Simulation summary

According to HSE06 + spin-orbit coupling, valence-band holes in As2O5 (No. 92) (remark: The holes are so heavy that they may hop rather than move in bands, which the calculation assumes) has a highest power factor normalised by the relaxation time at 300 K of 6.4 ×10¹⁰ W/(m K² s), a highest power factor normalised by the relaxation time at 600 K of 12 ×10¹⁰ W/(m K² s) and a highest power factor normalised by the relaxation time at 900 K of 13 ×10¹⁰ W/(m K² s).

According to HSE06, the complex formed by Hf replacing Si and C replacing Si (Hf_Si–C_Si) in beta-Si3N4 (No. 176) has a pair binding energy (Fermi level at the valence band maximum, energy released on pairing) of 1.05 eV, a pair binding energy (Fermi level in the middle of the gap, energy released on pairing) of 0.78 eV and a pair binding energy (neutral pair from neutral constituents, energy released on pairing) of 0.78 eV.

At the r2SCAN level, Mg7Ca (No. 187) shows a volume per atom of 24.8 Å³/atom.

According to r2SCAN+rVV10, TlTbSe2 (R-3m) (at 600 K) has a wavenumber below which vibrational modes carry 50% of the heat current of 34 cm⁻¹ and a wavenumber below which vibrational modes carry 90% of the heat current of 143 cm⁻¹.

At the r2SCANh level, rutile SnO2 shows a calculated minimum direct band gap of 2.79 eV and a mass density of 6.98 g cm⁻³. Experiment gives it a band gap of 3.8 eV (rutile, powder, UV-vis-NIR diffuse reflectance) and a density of 7 g/cm³ (tetragonal).

At the r2SCAN+rVV10 level, MgLiPSe4 (No. 82) shows a splitting of the top two valence bands of 0.32 eV.

At the HSE06 level, TaNpO5 (No. 15) shows a calculated minimum direct band gap of 3.39 eV.

According to r2SCAN with HSE06 band edges, O vacancy in HfZrO4 (Cmmm) (site 4j at 0 0.19 0.5) (remark: further charges may be stable) has a zero-phonon transition energy for hole capture by the q = +1 defect of 3.46 eV, a mean energy of the phonons coupled to hole capture by a centre of charge +1 of 52 meV and a photoluminescence peak energy for radiative recombination of a valence-band hole with the defect in charge state +1 of 2.42 eV.

At the MACE-MPA-0 (machine-learned potential) level, Cu4Li2Pt (No. 139) shows a lowest optical phonon frequency at Γ (imaginary shown as negative) of 51.72 cm⁻¹.

At the BEEF-vdW level, huntite-type GdFe3B4O12 (remark: in its own antiferromagnetic order) shows a net magnetization of 0.00 Bohr magnetons per atom.

According to r2SCAN+U, W2Ac5O12 (No. 1) has an occupation n_6d per Ac atom of 1.0, a mean energy of the filled actinium 6d states measured from the valence band edge of -3.83 eV, an occupation n_5f per Ac atom of 0.4, a mean energy of the filled actinium 5f states measured from the valence band edge of -3.25 eV, an occupation n_5d per W atom of 3.4 and a mean energy of the filled tungsten 5d states measured from the valence band edge of -4.54 eV.

According to r2SCAN + spin-orbit coupling, conduction electrons in Cs3BP2 (No. 15) has a thermoelectric power (TEP) at 600 K with doping of 1e+18 per cubic centimetre of -628 uV/K, a thermoelectric power (TEP) at 600 K with doping of 1e+19 per cubic centimetre of -430 uV/K, a thermoelectric power (TEP) at 600 K with doping of 1e+20 per cubic centimetre of -240 uV/K and a thermoelectric power (TEP) at 600 K with doping of 1e+21 per cubic centimetre of -81 uV/K.